First-principles data

Formula	Symmetry	Case	Method	Mean atomic volume [A^3/atom]	expt.
TaNO	I4₁md, no. 109	+0.75% (001) biaxial strain	DFT-PBEsol	13.1	unstrained TaNO (P21/c): volume 10.76 Å³/atom (diffraction)
Ru₂MgAs₂	I4/mmm, no. 139	-	DFT (r2SCAN)	17.0	-
Pb₂Ca₆NF	Fm-3m, no. 225	-	DFT (LDA)	22.2	-
ZrScFe7	Cm	-	DFT-PBEsol	13.0	-
Al₃NiSc₂	R-3m, no. 166	-	DFT (r2SCAN)	16.6	-
ZrAu₄S₄	I-42m, no. 121	-	r2SCAN+SOC	22.5	-
Mo₆TiFe₂Rb₂O₂₄	P-1, no. 2	-	r2SCAN+U	16.4	-
Na4CaGe2Se6	C2	-	r2SCAN+rVV10	24.8	-
ordered Ge₀.₅Si₃.₅C	R3m, no. 160	-	DFT-PBEsol	16.2	-
PtTi₃N	Cmcm, no. 63	-	DFT (r2SCAN)	13.7	-
SnPtCd	F-43m, no. 216	-	r2SCAN+rVV10	21.5	-
SiO₂	Cc, no. 9	-0.75% (001) biaxial strain	DFT (r2SCAN)	14.8	unstrained SiO2 (Cc): volume 14.65 Å³/atom (diffraction)
high-pressure UO₃	-	-	DFT-PBEsol	13.2	UO3 (Pm-3m): volume 17.82 Å³/atom (diffraction)
AgY₂	Cmcm, no. 63	-	DFT (r2SCAN)	26.8	-
C₁₂H₁₄AgN₇O₃	C2/c, no. 15	-	r2SCAN+rVV10	9.0	-
Ga₃CuZr₂	R-3m, no. 166	-	DFT (r2SCAN)	16.4	-